Calculations on YOs2Si2 [I4/mmm, #139] with r2SCAN yield a field gradient Vzz (Y) of -9.34 ×10²¹ V/m², a field gradient's asymmetry (Y) of 0.00, a field gradient Vzz (Si) of 1.74 ×10²¹ V/m² and a field gradient's asymmetry (Si) of 0.00.
Measurements on SnS (alpha-SnS, orthorhombic Pnma) find a smallest direct gap of 1.39 eV (single crystal, 27 K, spectroscopic ellipsometry). Measurements on SnS (orthorhombic, Pnma) find a band gap of 1.1 eV (approximate). Calculations on SnS [I4/m, #87] with HSE06 yield a calculated least direct gap of 1.92 eV, a calculated band gap with spin-orbit coupling of 1.31 eV and a calculated least direct gap with spin-orbit coupling of 1.78 eV.
With r2SCAN, we obtain for VCrGe2 [Cm, #8] a calculated band gap of 0.00 eV.
Calculations on MgCd2S3 [I-4m2, #119] (+1% uniaxial strain along [001]) with vdW-DF-C09 yield a volume of 24.0 Å³ per atom.
Calculations on LiCuV4O12 [C2, #5] with r2SCAN yield a site moments (Cu) of 1.04 μB.
Calculations on the Ge–H complex (Ge_Si–H_i) in c-Si with HSE06 (remark: shallow levels aren't counted) yield a highest stable charge of 1 e and a lowest stable charge of -1 e.
With r2SCAN, we obtain for YMn4S8 [R-3m] a net magnetic moment of 0.39 μB per atom.
With r2SCAN, we obtain for RbLiCrO4 [P31c] a strongest Raman line of 929 cm-1, a strongest Raman line percent of area of 31, a strongest Raman line efficiency of 140 ×10⁻⁹ per cm per sr, a total Raman efficiency of 460 ×10⁻⁹ per cm per sr and a mean electronic permittivity of 2.69.
With SevenNet-l3i5 (machine-learned potential), we obtain for ordered Ba0.75Ca0.25S [Cmmm, #65] a formation energy of -2.06 eV per atom.
With r2SCAN, we obtain for Cr2Pd9Au [P4/mmm, #123] an electrons per atom (filled shells, Cr 3d) of 4.8, a band centre from the Fermi level (filled shells, Cr 3d) of -1.85 eV, an electrons per atom (filled shells, Pd 4d) of 9.3, a band centre from the Fermi level (filled shells, Pd 4d) of -2.64 eV, an electrons per atom (filled shells, Au 5d) of 9.7 and a band centre from the Fermi level (filled shells, Au 5d) of -4.06 eV.
With HSE06, we obtain for Hf3TiC4 [Pmmm] (remark: doubtful: it includes the strain energy of another functional's geometry) a formation energy of -1.04 eV per atom.
With r2SCAN, we obtain for ZrMnIr (001) [Imma, #74] (Zr termination above 2 Ir and Zr and, on the other side, 2 Mn termination above Zr) a mean surface energy of 2.31 J/m² and a mean tensile surface stress averaged over directions of 2.1 N/m.